Simulation summary

Pb2Sn2AsSb3 (space group #12) by DFT (r2SCAN) -> V/N 28.9 Å3/atom
Ba2HfNbO6 (space group #225), +1% biaxial strain in the (111) plane by PET-OMAD-S (machine-learned potential) -> V/N 14.1 Å3/atom
C4H10N2O2 (space group #62), +0.8% biaxial strain in the (100) plane by HSE06+D3 -> V/N 9.5 Å3/atom; vs measured: unstrained C4H10N2O2 (Pnma): volume 10.03 Å³/atom (293 K, diffraction)
Sc2Te (space group #194) by r2SCAN+rVV10 -> V/N 25.9 Å3/atom
Ni3PdIn4 (space group #229) by DFT (r2SCAN) -> V/N 15.8 Å3/atom
Ti3Ir2RhIn3 (space group #189) by DFT (r2SCAN) -> V/N 16.9 Å3/atom
Ni4Al (space group #87) by DFT (r2SCAN) -> V/N 10.9 Å3/atom
NbMo2Al12 (space group #8) by DFT (r2SCAN) -> V/N 16.0 Å3/atom
IrN2 (space group P21/c), -1% uniaxial strain along [010] by DFT (PBEsol) -> V/N 9.0 Å3/atom
LaRh0.5Cu0.5Ge2 (space group #63), random-alloy phase by DFT (r2SCAN) -> V/N 20.4 Å3/atom
LiAc2RuO6 (space group #12) by DFT (r2SCAN) -> V/N 12.7 Å3/atom
Cu2ZnSnSeTe3 (space group Cm) by HSEsol -> V/N 26.5 Å3/atom
Cr5Sn (space group #65) by PET-OMat-S (machine-learned potential) -> V/N 13.0 Å3/atom
ZnIn2TeS3 (space group #1) by r2SCAN+rVV10 -> V/N 26.2 Å3/atom
KSr2AcTe4 (space group #10) by r2SCAN+rVV10 -> V/N 38.2 Å3/atom
chalcopyrite CuInS2 by DFT (r2SCAN) -> V/N 21.2 Å3/atom; vs measured: volume 21.20 Å³/atom (diffraction)
Be2Cu (space group #227) by DFT (r2SCAN) -> V/N 8.8 Å3/atom
In5N2Sb3 (space group #44), -0.8% uniaxial strain along [010] by PET-OMAD-S (machine-learned potential) -> V/N 23.0 Å3/atom
TiIn2C (space group P4/nmm) by DFT (r2SCAN) -> V/N 18.3 Å3/atom
tetragonal rutile SnO2, +2% biaxial strain in the (100) plane by optB88-vdW -> V/N 12.6 Å3/atom; vs measured: unstrained SnO2 (P42/mnm): volume 11.91 Å³/atom (diffraction)
LaYGa4 (space group #191) by DFT (r2SCAN) -> V/N 22.3 Å3/atom
AgBiW2O8 (space group #82) by DFT (r2SCAN) -> V/N 13.5 Å3/atom
Tl2Ge5S6 (space group #14) by vdW-DF3-opt2 -> V/N 23.1 Å3/atom
Fe8Al3 (space group R-3m) by DFT (r2SCAN) -> V/N 12.2 Å3/atom